Experiment gives KClO3 (P21/m) a band gap of 8.0 eV (reflection and photoemission yield spectra).
Task: estimate the r²SCAN result for KClO3 [P-43m].
Answer: computed minimum vertical gap between the valence and conduction bands 5.69 eV

Q: What does r²SCAN give for Ba3Mg4Au4 [I-43m]?
A: The ε_2^inter(3 eV) is 3.5 and the ε_2^inter(5 eV) is 5.0.

Q: What does a test of r2SCAN+U's magnetic order (no splitting calculated) give for CuO [P4/mbm] (remark: not an altermagnet)?
A: The average altermagnetic spin splitting (HSE06) is 0.000 eV.

Task: estimate the r²SCAN result for Tm8Ru3Pt21 [Fm-3m] (remark: 4f moments left out; the magnetic order is undecided).
Answer: maximum on-site magnetic moment 0.39 μB, saturation magnetisation μ_0M_s 0.03 T, absolute DOS spin polarization at E_F 2 % and energy change from FM to the most stable non-FM ordering 0.0 meV per magnetic atom

Q: What does HSE06 + SOC give for electrons in AgP15 [P-1]?
A: The max. power factor/τ (T = 300 K) is 9.0 ×10¹⁰ W/(m K² s), the max. power factor/τ (T = 600 K) is 20 ×10¹⁰ W/(m K² s) and the max. power factor/τ (T = 900 K) is 28 ×10¹⁰ W/(m K² s).

Q: What does HSE06 + SOC give for electrons in C18H26K2N2O4S4 [P-1]?
A: The absolute Seebeck coefficient S(T = 600 K) at doping level N = 1e+18 cm⁻³ is -726 μV K⁻¹, the absolute Seebeck coefficient S(T = 600 K) at doping level N = 1e+19 cm⁻³ is -528 μV K⁻¹, the absolute Seebeck coefficient S(T = 600 K) at doping level N = 1e+20 cm⁻³ is -328 μV K⁻¹ and the absolute Seebeck coefficient S(T = 600 K) at doping level N = 1e+21 cm⁻³ is -124 μV K⁻¹.

Task: estimate the r²SCAN result for Sr2Pd2Ge [Fdd2].
Answer: C11 77.2 GPa, C12 50.1 GPa, C13 37.4 GPa, C22 94.1 GPa, C23 40.5 GPa and C33 86.2 GPa

Q: What does r²SCAN give for CsCl-type CoAl (strained +4.5% in shear between [001] and [110])?
A: The lowest ω_opt(Γ) (< 0 if imaginary) is 316.5 1/cm.

Q: What does r2SCAN+U give for Cu13O7(001) surface [P-1]?
A: The E_surf is 0.46 J/m².

Q: What does HSE give for olshanskyite (Ca2[B3O3(OH)6](OH)·3H2O)?
A: The computed bandgap energy is 7.08 eV.

Q: What does GGA-PBEsol give for KH2PO3Se [Cm]?
A: The atomic volume is 14.7 Å^3/atom.

Q: What does r²SCAN give for Ac2VN3 [C2/c]?
A: The saturation magnetisation μ_0M_s is 0.084 T and the spin polarization P at the Fermi energy is 10 %.

Q: What does r²SCAN give for CdP2H [P21/c]?
A: The formation energy from the elements is -0.11 eV atom⁻¹.

Task: estimate the r2SCAN+U result for K2V3O8 [P4bm].
Answer: density ρ 2.87 g cm⁻³ and ΔE vs. competing phases -16 meV per atom

Q: What does r2SCAN + SOC give for Zr2NiRuBi2 [I-42d] (remark: The undoped crystal's own electrons and holes change the coefficient by 10 μV/K or more up to 10¹⁸ per cm³ at 600 K and up to 10¹⁹ at 900 K, and the second set's often at heavier doping and lower temperature too. Those values, of which some even have their sign reversed, hang on the gap, and on giving electrons and holes the same relaxation time. HSE06 gives these bands a gap of 0.67 eV)?
A: The Seebeck coefficient α at 300 K without doping is 11 μV K⁻¹, the Seebeck coefficient α at 600 K without doping is -31 μV K⁻¹ and the Seebeck coefficient α at 900 K without doping is -54 μV K⁻¹.

Q: What does r2SCAN+rVV10 give for NaSnSbBr6 [P4_2nm]?
A: The energy above hull (E_hull) is 48 meV per atom, the energy of cohesion is 2.73 eV atom⁻¹, the density ρ is 4.09 g cm⁻³ and the formation energy E_f calculated with spin–orbit coupling (SOC) is -0.915 eV atom⁻¹.